Calculated properties

cubic lithium antimonide, ε_[111] = +1%, uniaxial by DFT (PBEsol) -> atomic volume 17.4 Å3/atom; vs lab value: unstrained Li3Sb (Fm-3m): volume 17.75 Å³/atom (diffraction)
LiCaPd (space group Pnma), wavelength: 633, thickness: 10 by DFT (PBEsol) -> C* (CIE L*C*h) 4, solar absorptance of a flat surface 40 %, daylight transmittance at a film thickness of 10 nm 37 %, width of the photon-energy range with indefinite permittivity 0.00 eV, difference in reflectivity between polarization directions at a wavelength of 633 nm 7 points
Hg₄AlBr₄ (space group P1̄) by r2SCAN+D4 -> density ρ 6.82 g/cc
LiMg₂In₃ (space group Pmma) by r2SCAN meta-GGA -> heat of formation -0.21 eV atom⁻¹